Calculated properties

| Crystal | Symmetry | Case | Theory | Remark | Result | experimental value |
|---|---|---|---|---|---|---|
| AlHfF7 | P21/c | - | r²SCAN | - | ΔEf -3.98 eV per atom | - |
| ZnSe | - | point defect V_Zn | HSE | - | transition level ε(0/1-) measured from the VBM 0.60 eV; transition level ε(0/1-) measured down from the CBM 1.82 eV; transition level ε(1-/2-) measured from the VBM 0.67 eV; transition level ε(1-/2-) measured down from the CBM 1.75 eV | - |
| MnN | #139 | under biaxial strain of +2% in the (100) plane, other dimensions fixed | PBEsol+DMFT | - | maximum dynamically screened moment of a d shell in the paramagnetic state 3.569 μ_B; largest instantaneous d-shell magnetic moment 3.770 μ_B | - |
| TaRuAgAl | #216 | - | GGA-PBEsol | - | electronic density of states near the Fermi level (within about 0.2 eV) 0.934 states/eV per atom; average vF 2.589 10⁵ m/s | - |
| WMoSe4 | P-6m2 | Se on Mo's site | HSE | further charges may be stable | transition level ε(0/1-) measured from the VBM 0.67 eV; transition level ε(0/1-) measured down from the CBM 0.75 eV | - |
| Mg6SeS2Te3 | #157 | (0001)-plane biaxial strain: +1% | GGA-PBEsol | - | energy difference ΔE with respect to the unstrained lattice 1.149 meV per atom; mean in-plane stress σ∥ (positive = tensile) 0.659 GPa | - |
| zinc-blende CdTe | F-43m | -1.6% uniaxial strain along [110] | MACE-MPA-0 (machine-learned potential) | - | lowest optical phonon frequency at Γ (imaginary shown as negative) 123.7 cm⁻¹ | - |
| CaBi2ZrS6 | #13 | - | r²SCAN | - | cell volume per atom 26.6 Å^3/atom | - |
| Ac5Am | #65 | - | r²SCAN | - | net magnetization 1.36 Bohr magnetons per atom | - |
| Ti2V3Si4(010) surface | #14 | 6.4 Å thin film | LDA | doubtful: it includes the strain energy of another functional's geometry | surface formation energy 2.91 J/m² | - |
| Ti7Ga3 | C2/m | - | r²SCAN | - | C44 91.2 GPa; C55 36.8 GPa; C66 78.7 GPa; C15 20.7 GPa; C25 -0.1 GPa; C35 -17.7 GPa | - |
| C13H12S2 | #18 | - | r2SCAN+rVV10 | - | shear modulus of elasticity 4.6 GPa; modulus of elasticity 12.3 GPa; Poisson ratio (ν) 0.32; crystallographic density Dx 1.45 g cm⁻³; bulk modulus under hydrostatic loading 11.6 GPa; universal anisotropy factor AU 2.9 | - |
| Al2CO | #166 | under biaxial strain of +3% in the (11-20) plane, other dimensions fixed | GGA-PBEsol | - | lowest optical phonon frequency at Γ (imaginary shown as negative) 132.5 cm⁻¹ | - |
| Hf2ZrTiN4 | P4mm | - | GGA-PBEsol | - | lowest optical phonon frequency at Γ (imaginary shown as negative) 115.1 cm⁻¹ | - |
| CaAuIn | #187 | - | r²SCAN | - | daylight transmittance of a 10 nm film 38 %; width of the hyperbolic frequency range 0.00 eV; average interband ε₂ between 800 and 2500 nm 19 | - |
| film of Ta(100) [Im-3m] on SrY2O4(001) [Pnma] | - | - | r2SCAN+rVV10 with HSE06 band edges | this method failed a lab check: a barrier's change between two metals on one substrate | n-SBH 0.795 eV; p-SBH 4.51 eV | - |
| LaCuO3(01-12) [R-3c] deposited on PrHg(100) [Pm-3m], coincidence cell 3 | - | - | r2SCAN+rVV10 | - | W_sep 7.21 J/m²; smallest cross-interface atomic separation 2.30 Å; junction contact potential 3.20 eV | - |
| PtTe2 monolayer/Ti2CCl2 interface | - | - | r2SCAN+rVV10 | - | unrelaxed W_sep 0.228 J/m²; interlayer distance 3.59 Å; work function Φ of the contact 4.79 eV; change in E_vac after adding the 2D layer 0.0343 eV | - |
| Fm-3m Li2S(110) on P42/mnm SnO2(110), fit 2 | - | - | r2SCAN+rVV10 | - | W_sep 0.952 J/m²; smallest cross-interface atomic separation 1.87 Å; interface dipole potential -1.46 eV | - |
| Mg(IO3)2 | #4 | - | HSE | - | calculated bandgap energy 4.99 eV | - |
| MgAg deposited on β-Ga2O3(001) | - | - | r²SCAN | - | interface energy per unit area -2.33 J/m² | - |
| MnIr2 | #65 | - | GGA-PBEsol | doubtful: two programs disagree under PBEsol | net magnetization 0.62 Bohr magnetons per atom | - |
| Nb15MoCo16Ge12Si4 | I-43m | (211) surface, no spin | r²SCAN | - | surface formation energy 2.78 J/m² | - |
| RbCuHfSe3 | #11 | - | r2SCAN+rVV10 | - | calculated bandgap energy 0.53 eV | RbCuHfSe3 (Cmcm): band gap = 1.2 eV (powder, diffuse reflectance) |